## cubic sodium niobate
r2SCAN meta-GGA results
average volume per atom: 12.3 Å^3/atom
observed: volume = 12.24 Å³/atom (diffraction)

## Sr3InO in P6_3/mmc, #194
r2SCAN+rVV10 results
average volume per atom: 28.7 Å^3/atom

## CsRe3O6F10 in P-1
r2SCAN meta-GGA results
average volume per atom: 16.8 Å^3/atom

## AlGaCO in Pmm2
AM05 results
average volume per atom: 11.7 Å^3/atom

## Ni2Sc2Te5 in C2/m
r2SCAN+rVV10 results
average volume per atom: 26.9 Å^3/atom

## Ti3NbMoAl3 in P4mm
HSE12s results
average volume per atom: 16.1 Å^3/atom

## mullite-type Bi2Fe4O9
r2SCAN+U results
average volume per atom: 13.7 Å^3/atom
observed: volume = 13.43 Å³/atom (diffraction)

## Ta4AuSiC2 in P-6m2, #187
HSE06 hybrid DFT results
average volume per atom: 14.2 Å^3/atom